When La_Sn in rutile tin dioxide (space group P4₂/mnm, tetragonal) is calculated with DD-RSH-CAM (remark: further charges may be stable), the acceptor ionization energy (0/1−) is 1.86 eV and the (0/1−) thermodynamic transition level below the conduction band edge is 2.29 eV.

When cubic TlLi₂As (space group Fm3̄m, cubic) is calculated with MACE-MPA-0 (machine-learned potential), the wavenumber of the lowest-lying optical phonon at the Brillouin zone centre (negative if imaginary) is 66.78 1/cm.

When InGaAs₂ (001) [P4̄m2] [zincblende (100)] deposited on ZnSe (100) [F4̄3m], coincidence cell 2 is calculated with r²SCAN+rVV10, the minimum atom–atom separation across the interface is 2.39 Å.

When orthorhombic Al₅FeMn₂ (space group Amm2, orthorhombic) is calculated with SevenNet-l3i5 (machine-learned potential), the Voigt–Reuss–Hill shear modulus is 41.94 GPa, the Young's modulus (Voigt–Reuss–Hill average) is 112.3 GPa, the Poisson's ratio (Voigt–Reuss–Hill average) is 0.339, the longitudinal sound velocity v_l (polycrystalline) is 6.105 km/s, the shear sound speed (polycrystalline) is 3.011 km/s and the Debye temperature derived from elastic moduli is 422.8 K.

When orthorhombic WYC₂ (space group Pnma, orthorhombic) is calculated with PBEsol, the mass density is 9.69 g cm⁻³, the E_hull (compound itself excluded from the hull) is 14 meV/atom and the density of states at the Fermi energy is 0.30 per eV per atom.

We ran r²SCAN+U on trigonal CrAlCu₂O₄ (space group P3̄m1, trigonal) and found that its average self-force constant of Cu is 170 N/m, its average self-force constant of Al is 298 N/m, its average self-force constant of Cr is 400 N/m and its average self-force constant of O is 278 N/m.

We ran r2SCAN on orthorhombic In₆ScY₅ (space group Immm, orthorhombic) and found that its ε_2^inter(3 eV) is 12 and its ε_2^inter(5 eV) is 6.2.

When monoclinic Np₃YBa₄O₁₂ (space group C2/m, monoclinic) is calculated with r2SCAN, the V/N is 16.8 Å3/atom.

We ran r²SCAN+rVV10 on tetragonal EuCaRb₂Sb₂ (space group P4̄m2, tetragonal) and found that its root mean square atomic displacement (Sb, ∥ c, 298 K) is 0.133 Å and its √⟨u_⊥c²⟩ of Sb at 298 K is 0.129 Å.

We ran r2SCAN on YPt9In2 (space group P4/mmm) (remark: metallic, and in good metals electrons carry most of the heat) and found that its B/G ratio is 2.92, its P-wave velocity V_P is 4.17 km/s, its transverse acoustic velocity is 2.02 km/s, its mean sound velocity v_m is 2.27 km/s, its θ_D is 265 K and its minimum phonon thermal conductivity is 0.70 W/mK.

When orthorhombic C₂N₂S (space group Pbca, orthorhombic) ((100) plane strained biaxially by +3%) is calculated with rVV10, the V/N is 17.5 Å3/atom. As measured, unstrained C2N2S (Pbca) has a volume of 18.88 Å³/atom (diffraction).

When rhombohedral Al₂In₂PSb₃ (space group R3m, rhombohedral) is calculated with PET-OMAD-S (machine-learned potential) (remark: without LO-TO splitting), the highest phonon wavenumber at q = 0 (without LO–TO splitting) is 404 1/cm.

When tetragonal Ga₂Ru₂SrB (space group P4/mmm, tetragonal) is calculated with r2SCAN, the electric field gradient V_zz at Sr is -6.53 ×10²¹ V/m², the η_Q(Sr) is 0.00, the magnitude of e²qQ/h at the Sr site is 48.1 MHz, the frequency of the uppermost Sr NQR line is 8.02 MHz, the electric field gradient V_zz at Ru is -7.37 ×10²¹ V/m² and the η_Q(Ru) is 0.97.

We ran HSE06 + spin-orbit coupling on holes in Pb2CdO2Cl2 (space group C2/m) and found that its maximum PF/τ at 300 K is 7.4 ×10¹⁰ W/(m K² s), its maximum PF/τ at 600 K is 18 ×10¹⁰ W/(m K² s) and its maximum PF/τ at 900 K is 25 ×10¹⁰ W/(m K² s).

We ran MACE-MPA-0 (machine-learned potential) on tetragonal calcium titanate perovskite (-1.5% uniaxial deformation along [110]) (remark: without LO-TO splitting) and found that its highest phonon wavenumber at q = 0 (without LO–TO splitting) is 824 1/cm.

We ran r²SCAN+rVV10 with HSE06 band edges on a film of Bi₃Se₄ (0001) [R3̄m] on BeO (101̄0) [P6₃mc] (remark: this method failed a lab check: a barrier's change between two metals on one substrate) and found that its n-type Schottky barrier height is 5.98 eV and its p-type Schottky barrier height is 3.61 eV.

When tetragonal ZnIrLa₂C (space group P4/mmm, tetragonal) is calculated with r2SCAN, the ε_2^inter(3 eV) is 7.5 and the ε_2^inter(5 eV) is 7.0.

We ran HSE06 on tetragonal Al₂InNAs₂ (space group I4̄m2, tetragonal) ((001) plane strained biaxially by +3%) and found that its calculated band gap is 0.72 eV.

When RbNiRhCl6 (space group P312) is calculated with r²SCAN+U+rVV10 shifted to the HSE06 gap, the optical absorption edge at 1 μm⁻¹ (direct transitions only) is 3.64 eV, the calculated blueshift of the absorption onset from the bandgap is 0.05 eV, the optical absorption edge at 10 μm⁻¹ (direct transitions only) is 3.71 eV, the direct absorption coefficient at 589 nm is 0.00 per μm and the ideal solar cell efficiency η (thickness L = 0.5 μm, direct absorption) is 0.7 %.

We ran r²SCAN+rVV10 with HSE06 band edges on Se_S in orthorhombic NbAg₃Se₂S₂ (space group Cmm2, orthorhombic) (at the defect's most favorable μ limit) (remark: Its formation energy is below zero at every Fermi level, so either the crystal takes up this defect in bulk, or a competing phase that would limit it isn't listed) and found that its E_f(q = 0, E_F = E_VBM) is -0.12 eV.

We ran HSE06 on N_O in beta-tungsten trioxide (space group Pbcn, orthorhombic) (8d site (0.22, 0.49, 0.01)) and found that its (1+/1−) thermodynamic transition level above the valence band edge is 1.66 eV and its (1+/1−) thermodynamic transition level below the conduction band edge is 1.22 eV.

We ran r²SCAN+rVV10 on orthorhombic Al₂BaTe₂Se₂ (space group Cccm, orthorhombic) and found that its C44 is 9.9 GPa, its C55 is 9.5 GPa and its C66 is 23.0 GPa.

When SiSe2 (space group P21/c) is calculated with r²SCAN + spin-orbit coupling, the spin splitting of the valence band is 0.00 meV, the valence-band linear Rashba/Dresselhaus spin-splitting coefficient is 0.00 eV Å, the conduction-band spin splitting Δ_c is 0.00 meV and the CB spin-splitting coefficient α is 0.00 eV Å.

We ran r²SCAN+rVV10 on amorphous Ga23La22Te55 oxide (remark: a learned potential made the glass; this method failed its lab check; its conductivities tend to be low) and found that its κ_AF at 100 K is 0.311 W/mK, its κ_AF at 150 K is 0.392 W/mK, its κ_AF at 200 K is 0.447 W/mK, its κ_AF at 250 K is 0.486 W/mK, its κ_AF at 400 K is 0.549 W/mK and its κ_AF at 500 K is 0.568 W/mK.

We ran r²SCAN + spin-orbit coupling on C10H18O3 (space group P-1) and found that its spin splitting of the valence band is 0.00 meV, its valence-band linear Rashba/Dresselhaus spin-splitting coefficient is 0.00 eV Å, its conduction-band spin splitting Δ_c is 0.00 meV and its CB spin-splitting coefficient α is 0.00 eV Å.

When Sc2In3PuTe6 (space group C2/m) is calculated with r²SCAN+rVV10, the m_e* is 6.70 m₀.

We ran HSE06 on monoclinic TaZnSrN₃ (space group Cc, monoclinic) and found that its magnetic moment is 0.00 Bohr magnetons per atom.

When tetragonal IrFe₃La₄Si₄ (space group P4̄m2, tetragonal) is calculated with r2SCAN, the mass density is 6.92 g cm⁻³, the E_hull (compound itself excluded from the hull) is 84 meV/atom, the E_coh per atom is 5.22 eV atom⁻¹ and the density of states at the Fermi energy is 0.77 per eV per atom.

When Ti3Co2Ir (space group P4/mmm) is calculated with r2SCAN, the optical absorption per unit volume of a small spherical particle in water between 400 and 700 nm is 8.1 μm²/μm³ and the optical absorption per unit volume of a small spherical particle in water between 700 and 1350 nm is 4.9 μm²/μm³.

When tetragonal InZnMg₁₄ (space group P4/mmm, tetragonal) is calculated with r2SCAN, the plasma frequency along the a axis is 7.2 eV and the ħω_p,c is 7.3 eV.

When a-Ga₁₅Te₇₃.₁S₁₁.₉ (at.%) is calculated with r²SCAN+D3 (remark: a learned potential made the glass), the per-atom formation energy is -0.114 eV atom⁻¹.

When monoclinic In₄Ag₂La₃ (space group C2/m, monoclinic) is calculated with r2SCAN, the La 5d electron count per atom (filled states) is 2.1, the barycentre of the filled part of the La 5d band referenced to the Fermi energy is -2.12 eV, the La 4f electron count per atom (filled states) is 0.1, the barycentre of the filled part of the La 4f band referenced to the Fermi energy is -1.46 eV, the Ag 4d electron count per atom (filled states) is 9.7 and the barycentre of the filled part of the Ag 4d band referenced to the Fermi energy is -5.10 eV.